## Y2Ni2O7 (space group Fd-3m)
r2SCAN+U results
average Bader volume per Y atom: 11.6 Å³
average Bader volume per Ni atom: 7.0 Å³
average Bader volume per O atom: 11.6 Å³

## ZrSe2S (space group P21/m), at 600 K
r2SCAN+rVV10 results
κ_lat (b axis): 2.2 W/m·K

## BeZn2Te3 (space group Imm2)
r2SCAN results
atomic volume: 26.5 Å³ per atom

## Ti2InN (001) surface (space group P4/nmm)
r2SCAN results
surface energy per unit area: 0.61 J/m^2

## Ra2LaOsO6 (space group Fm-3m)
MS1 results
net spin moment: 0.30 Bohr magnetons per atom

## Ag4In4Se5S3 (space group P1), -2% biaxial strain in the (001) plane
sX-LDA results
calculated energy gap: 1.18 eV

## Zr2MnTi3Nb3Au3 (space group Cmm2)
r2SCAN results
average DOS within approximately ±0.4 eV of the Fermi level: 0.949 states/eV per atom
spin polarization near the Fermi level: 3.02 %
maximum phonon frequency at Γ (simulation cell): 241.4 cm-1
maximum site-projected spin moment: 3.908 μ_B
alloy formation enthalpy from the P4mm parent compounds MnTiNbAu and ZrTiNbAu: 32.29 meV atom⁻¹

## CuSiO3 (space group Pmma), start: r²SCAN
G0W0@r2SCAN results
E_g (G0W0/r2SCAN): 4.80 eV
spin-conserving E_g^dir (G0W0/r²SCAN): 5.12 eV
energy separation between spin-up and spin-down conduction band edges from one-shot GW on r2SCAN: 0.00 eV
valence band edge spin splitting (G0W0 on r2SCAN): 0.00 eV
observed: CuSiO3 (dehydrated dioptase, R-3): band gap = 3.52 eV (powder, 300 K, UV-VIS reflectance)